Computed values

1. monoclinic SrTeO3 (strontium tellurite) (space group C2): r2SCAN electron effective mass 11.00 m_e
2. TlInZnSiTe4 (space group I222), +1.5% uniaxial strain along [100]: BEEF-vdW energy relative to the unstrained cell 1.046 meV/atom, uniaxial stress, positive in tension 0.702 GPa
3. tetragonal CaPt2Zn9 (space group I4_1/amd): r2SCAN absorption of a small sphere in water (400 to 700 nm) 17 μm²/μm³, absorption of a small sphere in water (700 to 1350 nm) 3.5 μm²/μm³
4. orthorhombic SrBi2Nb2O9 (strontium bismuth niobium oxide) (space group Cmc2_1): HSE06 volume 14 Å³/atom [experiment: volume 13.53 Å³/atom (diffraction)]